Calculated properties

AlB2-type VB₂ / PBEsol / elastic stiffness coefficient c33 519.0 GPa / elastic stiffness coefficient c44 245.4 GPa / maximum zone-centre phonon frequency ω_max of the modelled cell 952.6 cm-1 / Voigt-Reuss-Hill Poisson ratio ν_VRH 0.164 / longitudinal wave velocity of the polycrystalline aggregate 11.10 km s⁻¹ / transverse acoustic velocity vT in polycrystalline form 7.032 km s⁻¹
anatase HfO₂ / PBE / elastic stiffness coefficient c33 220.9 GPa / elastic stiffness coefficient c44 31.52 GPa
RbO₃Cl (R3m, rhombohedral), using the RbO₃Br cell parameters / PBEsol / elastic stiffness coefficient c33 16.70 GPa / elastic stiffness coefficient c44 9.88 GPa / Voigt-Reuss-Hill Poisson ratio ν_VRH 0.254 / longitudinal wave velocity of the polycrystalline aggregate 2.909 km s⁻¹ / transverse acoustic velocity vT in polycrystalline form 1.670 km s⁻¹ / θD^el 212.1 K
BeSO₄ (I4̄, tetragonal) / PBEsol / elastic stiffness coefficient c33 92.26 GPa / elastic stiffness coefficient c44 34.00 GPa / Voigt-Reuss-Hill Poisson ratio ν_VRH 0.111 / longitudinal wave velocity of the polycrystalline aggregate 5.572 km s⁻¹ / transverse acoustic velocity vT in polycrystalline form 3.687 km s⁻¹ / θD^el 526.7 K
MgK₂I₄ (I4/mmm, tetragonal) / PBE / elastic stiffness coefficient c33 24.07 GPa / elastic stiffness coefficient c44 3.54 GPa / Voigt-Reuss-Hill Poisson ratio ν_VRH 0.318 / longitudinal wave velocity of the polycrystalline aggregate 2.444 km s⁻¹ / transverse acoustic velocity vT in polycrystalline form 1.263 km s⁻¹ / θD^el 119.7 K
wurtzite ZnS, under biaxial strain of +2% in the (0001) plane / PBEsol / elastic stiffness coefficient c33 137.4 GPa / elastic stiffness coefficient c44 29.05 GPa / strain-induced change in total energy 6.213 meV/atom / avg. in-plane stress (+ = tension) 2.977 GPa / Voigt-Reuss-Hill Poisson ratio ν_VRH 0.295 / longitudinal wave velocity of the polycrystalline aggregate 5.293 km s⁻¹ [measured: unstrained ZnS (P63mc): C33 = 138 GPa (single crystal, ultrasonic), C44 = 28.6 GPa, Poisson's ratio = 0.31 (single crystal); unstrained ZnS (phase not stated): longitudinal speed of sound = 5.47 km/s]
GaInN2 (R-3m) / PBEsol / elastic stiffness coefficient c33 417.5 GPa / elastic stiffness coefficient c44 109.3 GPa / Voigt-Reuss-Hill Poisson ratio ν_VRH 0.294 / longitudinal wave velocity of the polycrystalline aggregate 6.398 km s⁻¹ / transverse acoustic velocity vT in polycrystalline form 3.458 km s⁻¹ / θD^el 517.9 K
defect chalcopyrite In₂CdTe₄ / PBEsol / elastic stiffness coefficient c33 39.28 GPa / elastic stiffness coefficient c44 20.27 GPa / Voigt-Reuss-Hill Poisson ratio ν_VRH 0.268 / longitudinal wave velocity of the polycrystalline aggregate 2.775 km s⁻¹ / transverse acoustic velocity vT in polycrystalline form 1.563 km s⁻¹ / θD^el 159.0 K
D022 Al₃V / PBEsol / elastic stiffness coefficient c33 276.2 GPa / elastic stiffness coefficient c44 107.3 GPa / Voigt-Reuss-Hill Poisson ratio ν_VRH 0.178 / longitudinal wave velocity of the polycrystalline aggregate 8.390 km s⁻¹ / transverse acoustic velocity vT in polycrystalline form 5.252 km s⁻¹ / θD^el 707.6 K
In₄P₃Sb (I4̄2m, tetragonal) / LDA / elastic stiffness coefficient c33 90.59 GPa / elastic stiffness coefficient c44 40.71 GPa / Voigt-Reuss-Hill Poisson ratio ν_VRH 0.294 / Vickers hardness predicted by an empirical model 4.640 GPa / longitudinal wave velocity of the polycrystalline aggregate 4.470 km s⁻¹ / transverse acoustic velocity vT in polycrystalline form 2.416 km s⁻¹
Mg₂LaGe₂ (P3̄m1, trigonal) / PBEsol / elastic stiffness coefficient c33 79.33 GPa / elastic stiffness coefficient c44 30.90 GPa / Drude plasma energy ħω_p averaged over directions 4.235 eV / in-plane Drude plasma frequency 4.226 eV / intraband plasma frequency ωp (E ∥ c) 4.254 eV / product of resistivity and electron mean free path, averaged over directions 15.55 10⁻¹⁶ Ω m²
InSc₂N₃ (P3̄m1, trigonal) / PBEsol / elastic stiffness coefficient c33 384.5 GPa / elastic stiffness coefficient c44 102.2 GPa / Voigt-Reuss-Hill Poisson ratio ν_VRH 0.244 / longitudinal wave velocity of the polycrystalline aggregate 7.916 km s⁻¹ / transverse acoustic velocity vT in polycrystalline form 4.609 km s⁻¹ / θD^el 672.1 K